At the the RPA on the volume (on r2SCAN's orbitals) level, Fe3H20Mg5 (I-4m2, No. 119) shows a volume by the RPA of 6.91 Å³ per atom.
According to r2SCAN meta-GGA, BaAg6Ge2 (P4/mmm) has an absorption of a small sphere in water (400 to 700 nm) of 21 μm²/μm³ and an absorption of a small sphere in water (700 to 1350 nm) of 6.8 μm²/μm³.
At the r2SCAN meta-GGA level, La2Rh4PtSn3 (P-4m2) shows a unscreened plasma energy of free electrons of 3.17 eV, a least unscreened plasma energy over polarisations of 1.97 eV, a lowest plasmon of 11.75 eV, a plasmonic quality −ε1/ε2 at 633 nm of 0.19, a sunlight absorbed by an opaque piece of 42 % and a daylight through a 10 nm film of 30 %.
At the r2SCAN meta-GGA level, Cd2K2O7Si2 (P-31m, No. 162) shows a hole mass (in the ab plane) of 1.7 m_e and a hole mass (along c) of 17 m_e.
At the AMSET (r2SCAN's bands fitted to HSE06's, without spin-orbit coupling) level, AgHg2AlTe4 (I-42m) (temperature: 300, bands: hse06, carriers: electrons, doping: 19) shows a Seebeck coefficient with 10¹⁹ electrons per cm³ at 300 K by AMSET of -59 μV/K, a peak power factor with electrons at 300 K by AMSET of 6.3 μW/(cm K²), a peak power factor with electrons at 300 K by AMSET along the best axis of 6.6 μW/(cm K²), a ratio of the best axis's peak power factor with electrons at 300 K by AMSET to the worst axis's at that doping of 1.1 and a peak figure of merit with electrons at 300 K for an assumed lattice of 0.16.
According to r2SCAN meta-GGA, AuHf3N2 (P63/mmc) has a states at the Fermi level of 0.55 per eV per atom.
According to mBEEF, V3Pd2Pt (P4/mmm) (+1.6% uniaxial strain along [110]) (remark: doubtful: the reference from which the result counts may be unsound) has an energy relative to the unstrained cell of -1.313 meV/atom and a uniaxial stress, positive in tension of 2.319 GPa.
According to r2SCAN meta-GGA, La2CoAg (Amm2) has a largest spin moment within a sphere of 1.61 μB.
According to r2SCAN meta-GGA, CuDy2Ge4O12 (P-1, No. 2) has a nearest neighbours (Ge–O) of 1.73 Å, a nearest neighbours (Cu–O) of 1.95 Å and a nearest neighbours (Dy–O) of 2.25 Å.
According to HSE12, a (110)-oriented surface of AlIn2P3 (Cmc21, No. 36) (film thickness 8.0 Å) has a surface electron affinity of 3.31 eV.
According to r2SCAN meta-GGA, Ca2PtSi2 (C2/m, No. 12) has a width of hyperbolic range of 0.00 eV and a mean interband ε2 from 800 to 2500 nm of 29.
According to HSE06 hybrid DFT, Rb2KAg3Sb2 (R-3m) (-2% biaxial strain in the (10-10) plane) has a calculated smallest direct gap of 1.799 eV.
According to HSE06 hybrid DFT, rocksalt potassium bromide (remark: without LO-TO splitting) has a top optical phonon of 105 cm⁻¹. In experiments on KBr (Fm-3m), the highest zone-centre phonon is 115 cm⁻¹ (film, far-infrared transmission).
At the MACE-MPA-0 (machine-learned potential) level, AuMnO2 (C2/m) (remark: not the ground state) shows a lowest optical phonon at the zone centre (negative if imaginary) of 112.2 cm⁻¹.
At the r2SCAN+rVV10 level, ErNa2ScTe4 (P2/m, No. 10) (remark: 4f levels left out) shows a calculated least direct gap of 1.14 eV, a calculated band gap with spin-orbit coupling of 0.84 eV and a calculated least direct gap with spin-orbit coupling of 0.84 eV.
At the r2SCAN meta-GGA level, CaN2Ta (R-3m, No. 166) shows a bulk modulus of 215 GPa.
According to r2SCAN+U, BaO16Ti8 (I-4, No. 82) has an energy above hull of 4 meV/atom and a density of 4.20 g/cm³.
At the r2SCAN+rVV10 level, I4/mcm Cr5B3(112) on P-3m1 BaMg2P2(0001) shows a shortest distance across of 2.31 Å and an interface dipole of 1.04 eV.
At the r2SCAN meta-GGA level, Pm6CdIn5 (Immm) shows an energy of formation of -0.60 eV per atom.
According to PBEsol+DMFT, Fe2Ga3Mn (Cmmm, No. 65) has a largest lasting moment of a d shell in the paramagnet of 2.834 μB and a largest instantaneous moment of a d shell of 3.154 μB.
At the r2SCAN+U level, BaF6Mo (P-1, No. 2) shows an elastic constant (C44) of 35.2 GPa, an elastic constant (C55) of 29.4 GPa, an elastic constant (C66) of 32.1 GPa, an elastic constant (C14) of 8.2 GPa, an elastic constant (C15) of -2.5 GPa and an elastic constant (C16) of -0.9 GPa.
According to r2SCAN + SOC, electrons in ZnO (P63mc) has a highest power factor over relaxation time (300 K) of 1.7 ×10¹⁰ W/(m K² s) and a highest power factor over relaxation time (600 K) of 4.8 ×10¹⁰ W/(m K² s).
According to G₀W₀@r2SCAN, Be2MgSe3 (Cc, No. 9) has a calculated band gap by G0W0 of 4.39 eV.
According to r2SCAN+rVV10 with HSE06 band edges, the point defect V_Se in SeTe2 (P63mc, No. 186) (Δμ at the growth limit of lowest defect ΔH_f) (remark: further charges may be stable) has a formation energy with Fermi level in mid gap of 0.54 eV.
According to r2SCAN meta-GGA, antiperovskite Mn3SnN (Pm-3m) (remark: the magnetic order is undecided) has a largest atomic moment of 3.17 μB, a magnetisation of 0.00 T, a size of the spin polarisation at Fermi level of 0.00 % and a lead of parallel spins over the best other order of -194.9 meV per magnetic atom. Measurements on it find an ordered moment of 2.5 μB (powder, for Mn, 250 K, neutron diffraction) and a saturation moment per atom of 0.396 μB (perovskite, ferromagnetic, per Mn atom).
According to r2SCAN meta-GGA, RhSc4 (I4/m, No. 87) has a log moment slope with log volume of -0.07 and a hydrostatic bulk modulus of 69.0 GPa.
According to r2SCAN meta-GGA, AlBiMg6 (Amm2, No. 38) has a resistivity times mean free path along worst axis of 16.3 ×10⁻¹⁶ Ω m².
At the r2SCAN + SOC level, p-type carriers in Sb4Se3 (R-3m, No. 166) (remark: The undoped crystal's own electrons and holes change the coefficient by 10 μV/K or more up to 10²⁰ per cm³ at 300 K, up to 10²⁰ at 600 K and up to 10²⁰ at 900 K, and the second set's often at heavier doping and lower temperature too. Those values, of which some even have their sign reversed, hang on the overlap, and on giving electrons and holes the same relaxation time. r2SCAN can close a real gap. HSE06 gives these bands no gap) shows a Seebeck coefficient at 600 K (doping 1e+18 per cm³) of 26 μV/K, a Seebeck coefficient at 600 K (doping 1e+19 per cm³) of 27 μV/K, a Seebeck coefficient at 600 K (doping 1e+20 per cm³) of 22 μV/K and a Seebeck coefficient at 600 K (doping 1e+21 per cm³) of 7 μV/K.
According to r2SCAN meta-GGA, Ga6NTi10 (P-31m, No. 162) has an elastic constant (C11) of 271 GPa, an elastic constant (C12) of 91.3 GPa, an elastic constant (C13) of 66.4 GPa, an elastic constant (C33) of 228 GPa, an elastic constant (C44) of 91.5 GPa and an elastic constant (C15) of 13.1 GPa.
At the PET-OMat-S (machine-learned potential) level, Ir7Pt (Fmm2, No. 42) shows a volume of 14.7 Å³ per atom.
At the r2SCAN meta-GGA level, CdPb4Se5 (I4/mmm) shows a calculated band gap of 0.60 eV.
At the r2SCAN+rVV10 level, ordered Sn0.5Si0.5O2 (Pbcn, No. 60) shows an energy of formation of -2.47 eV per atom.